compound, symmetry, system, method, calculated min. direct gap [eV], measured
ordered W₀.₇₅Mo₀.₂₅S₂, Imm2, +0.75% biaxial strain in the (010) plane, GFN1-xTB (tight binding), 1.502, "W0.75Mo0.25S2 (alloy, P63/mmc): optical gap 1.9 eV (1 layer, reflectance contrast at room temperature)"
Al₂BP₃, Imm2, -, SCAN, 1.423, -
N₂Sr₂Zn, I4/mmm, -, GW (G0W0@PBE), 1.680, -
antifluorite lithium selenide, -, -, r2SCAN+SOC, 3.967, -